KFePdF6 (P312) / hybrid DFT (HSE06) / computed E_gap 4.1 eV
Ba2GeP2 (P2_1/c) / r²SCAN + spin-orbit coupling / r²SCAN bandgap including SOC 0.68 eV
AlTi3O (Cmcm) / DFT (r2SCAN) / size of the O NMR quadrupolar coupling CQ 0.735 MHz / highest zero-field quadrupole resonance frequency of the O nuclei 0.220 MHz
Mg6ZnCoO8 (P4/mmm) / r²SCAN+U / net magnetization 0.0 μ_B/atom
Hf4C2SbTe (P-6m2) / DFT (r2SCAN) / occupation n_5d per Hf atom 3.0 / occupation n_2p per C atom 3.4 / centre of gravity of the occupied C 2p states with respect to the Fermi energy -3.73 eV / occupation n_5s per Sb atom 1.5 / centre of gravity of the occupied Sb 5s states with respect to the Fermi energy -9.90 eV / occupation n_5p per Sb atom 3.6
ZnS(110) (F-43m)/SiO2(110) (I-42d) junction / r²SCAN+rVV10 with HSE06 band edges / valence band offset (ZnS relative to SiO2) 2.83 eV / conduction band offset (ZnS relative to SiO2) -1.59 eV [experimental value: the interface of SiO2 with ZnS: valence band offset 2.8 eV (ZnS's edge is the higher, (111) face)]
SnZrF6 (R-3) / r²SCAN+rVV10 / cell volume per atom 17 Å3/atom [experimental value: SnZrF6 (P2/c): volume 13.83 Å³/atom (295 K, diffraction)]
GaCuBeSe3 (Cm) / hybrid DFT (HSE06) / computed E_gap 1.8 eV
Zn4CdRb2As4 (Cmcm) / hybrid DFT (HSE06) / computed E_gap 0.8 eV
weberite-type La3TaO7 (Cmcm), electrons / HSE06 + spin-orbit coupling / peak relaxation-time-normalized power factor at 300 K 11 ×10¹⁰ W/(m K² s) / peak relaxation-time-normalized power factor at 600 K 19 ×10¹⁰ W/(m K² s) / peak relaxation-time-normalized power factor at 900 K 26 ×10¹⁰ W/(m K² s)
CoNbTaTi (F-43m), on the lattice of TiTaMoCo / TM / DOS near EF (about ±0.2 eV) 0.963 states/eV per atom / ⟨vF⟩ 2.576 10⁵ m/s / maximum local spin moment 0.000 μ_B
Sc2Se3(001) (Fddd) grown on TaRuSb(110) (F-43m) / r²SCAN+rVV10 / separation work 1.11 J/m² / smallest cross-interface atomic separation 2.58 Å / interface dipole (ID) 0.17 eV
scheelite-type HfGeO4 / DFT (PBEsol) / lowest optical-branch frequency at the BZ center (negative for an imaginary mode) 139.9 1/cm
AlGa3PSb3 (R3m) / DFT (PBEsol) / enthalpy of formation -0.1 eV atom⁻¹
Al3Rh4Mn (Pmmm) / DFT (r2SCAN) / real part of the relative permittivity at 633 nm 2.7 / imaginary part of the dielectric function at 633 nm 19
stannite SnHgCu2Se4(001) surface / DFT (r2SCAN) (remark: on (001), O next to Cu, H to Se) / r2SCAN H2O* dissociation barrier 1.85 eV / energy barrier for dissociating gaseous H2O on the surface (r²SCAN) 1.48 eV / adsorption energy ΔE_ads of H2O dissociated into neighboring fragments, calculated with r2SCAN 1.37 eV / transition-state (TS) energy for H2O splitting at the r2SCAN level 1.485 eV
CsBe2(BO3)F2 (R32), at 300 K / DFT (r2SCAN) / lattice component of thermal conductivity (κl) 3.3 W/m·K / κ_lat without phonon-isotope scattering 3.3 W/m·K / phonon thermal conductivity κph in grains of size 100 nm 3.0 W/m·K / phononic thermal diffusivity 1.7 mm²/s / constant-volume volumetric heat capacity ρc_v 1.91 MJ/(m³ K) / heat-capacity-weighted relative anharmonic linewidth (% of phonon frequency) 3.8
Pt4Cu (I4/m), +0.8% biaxial strain in the (001) plane / DFT (r2SCAN) / lowest optical-branch frequency at the BZ center (negative for an imaginary mode) 96.84 1/cm
GaMg3La4 (P4/mmm) / DFT (r2SCAN) / occupation n_4p per Ga atom 2.0 / centre of gravity of the occupied Ga 4p states with respect to the Fermi energy -1.50 eV
FeTlBr2F (P4/mmm) / r²SCAN+U / valence-band separation Ev1 − Ev2 within the VBM spin channel 0.84 eV
ZrZn4 (Imma) / DFT (r2SCAN) / real part of the relative permittivity at 633 nm -2.9 / imaginary part of the dielectric function at 633 nm 21
Al2In3As4Sb(010) surface (Imm2), 8.5 Å film / WC / E_vac − E_CBM 3.9 eV
glassy Ge31Si39Te30 / r²SCAN with HSE06's shift (remark: a learned potential made the glass) / n (λ = 1550 nm) 4.400
cubic MoBaO3 / PBEsol+U / Poisson's ratio νH in the Hill approximation 0.291 / longitudinal sound speed in the polycrystalline material 6.711 km s⁻¹ / polycrystalline transverse sound velocity 3.642 km s⁻¹ / Debye temperature (elastic) 516.0 K